DFT results

- Sn<sub>6</sub>P<sub>2</sub>Se<sub>3</sub>S (C2/m): HSE06 calculated VBM–CBM gap 0.0 eV
- ordered Al<sub>0.5</sub>Ga<sub>0.5</sub>Ni<sub>3</sub> (P4/mmm): PBEsol calculated VBM–CBM gap 0.0 eV
- YCuPdIn (F-43m): HSE06 calculated VBM–CBM gap 0.0 eV
- ordered In<sub>0.25</sub>Al<sub>0.75</sub>N (R3m): DD-r2SCANH calculated VBM–CBM gap 3.1 eV
- Gd<sub>3</sub>BiO<sub>7</sub> (P-1): r2SCAN calculated VBM–CBM gap 1.9 eV
- Ba<sub>4</sub>AlNbO<sub>8</sub> (Cmmm): HSE06 calculated VBM–CBM gap 4.1 eV
- Cr<sub>3</sub>N<sub>2</sub>, thin (0001)-oriented layer, thickness ~7 Å, O replacing the outermost N atoms: BLYP calculated VBM–CBM gap 0.0 eV
- Zn<sub>3</sub>STe<sub>2</sub> (I2<sub>1</sub>2<sub>1</sub>2<sub>1</sub>): HSE06 calculated VBM–CBM gap 0.7 eV
- Sn<sub>3</sub>Ge<sub>3</sub>S<sub>3</sub>TeSe<sub>2</sub> (Cm): HSE06 calculated VBM–CBM gap 0.6 eV
- YSc<sub>3</sub>O<sub>6</sub> (Ia-3): TASK calculated VBM–CBM gap 4.9 eV
- TiBrI2 (Ama2): HSE06+D3(BJ) (remark: doubtful) calculated VBM–CBM gap 0.8 eV
- C12H10N2O5Pb (Cc): HSE06 calculated VBM–CBM gap 4.2 eV
- Pd<sub>2</sub>AlSn (P2<sub>1</sub>/c): r2SCAN+D3(BJ)-ATM calculated VBM–CBM gap 0.0 eV
- FeRhIrPd (P4mm): HSE06 calculated VBM–CBM gap 0.0 eV
- cassiterite (SnO<sub>2</sub>), -2.4% biaxial strain parallel to (100): HSE06 calculated VBM–CBM gap 3.3 eV; vs experimental value: unstrained SnO2 (P42/mnm): band gap = 3.6 eV (300 K, optical)
- Ti<sub>6</sub>Mn<sub>5</sub>Fe (Immm): r2SCAN calculated VBM–CBM gap 0.0 eV